Computed values

compound & space group & system & method & cell volume per atom [Å³ per atom] & experiment \\
\hline
TlSr$_{3}$RhO$_{6}$ & No. 167 & - & r²SCAN & 14 & - \\
CaCu$_{3}$Mn$_{2}$Ru$_{2}$O$_{12}$ & No. 12 & - & r2SCAN+U & 10 & - \\
Y$_{2}$CoAl$_{8}$ & No. 123 & - & r²SCAN & 18 & - \\
Ti$_{4}$RuCu & No. 123 & - & r²SCAN & 15 & - \\
SnGe$_{6}$Se$_{3}$Te$_{4}$ & No. 160 & under biaxial strain of +1.5% in the (0001) plane & r2SCAN+rVV10 & 26 & - \\
MnInBr$_{2}$F & No. 123 & - & r2SCAN+U+rVV10 & 24 & - \\
Zn6S3Se2Te & P3m1 & - & HSE06 & 22 & - \\
WOI$_{2}$ & No. 59 & - & HSE06+D3 & 27 & - \\
ZrCuAl & No. 74 & [010] axis strained uniaxially by +3% & PBEsol & 16 & - \\
Cd$_{3}$Hg$_{2}$ZnSe$_{6}$ & No. 156 & - & Stillinger-Weber (force field) & 27 & - \\
Cd$_{3}$IrO$_{6}$ & No. 206 & - & HSE06 & 13 & - \\
La2Pt2CuAuZn4 & P-4m2 & 1 + 1 superlattice & r²SCAN & 19 & - \\
Mg$_{2}$Ga & No. 190 & under 8 GPa pressure & PBEsol & 17 & Mg2Ga (P-62c) at ambient pressure: volume 20.15 Å³/atom (diffraction) \\
Ti$_{4}$TaNb$_{2}$ & No. 2 & - & r²SCAN & 18 & - \\
Co2Rh3PtNi2 & Cm & - & r²SCAN & 13 & - \\
GaVO$_{4}$ & No. 63 & - & HSE06 & 12 & - \\
CaB$_{2}$F$_{8}$ & No. 12 & - & r2SCAN+rVV10 & 12 & CaB2F8 (Pbca): volume 12.56 Å³/atom (diffraction) \\
Zn$_{3}$CoN & No. 123 & - & SCAN+rVV10 & 12 & - \\
TiW$_{18}$O$_{38}$ & No. 143 & - & r²SCAN & 11 & - \\
α-ThSi$_{2}$ & - & - & PBEsol & 20 & volume 20.35 Å³/atom (diffraction) \\
Ag2O3 & Fdd2 & - & PBEsol0 & 12 & volume 12.36 Å³/atom (diffraction) \\
Cu$_{2}$ZnSi$_{2}$ & No. 12 & under biaxial strain of -1% in the (001) plane & r²SCAN & 14 & - \\
Li$_{2}$O & No. 224 & - & r²SCAN & 12 & Li2O (Fm-3m): volume 8.23 Å³/atom (diffraction) \\
Cs$_{2}$BiPaO$_{6}$ & No. 225 & - & r²SCAN & 17 & - \\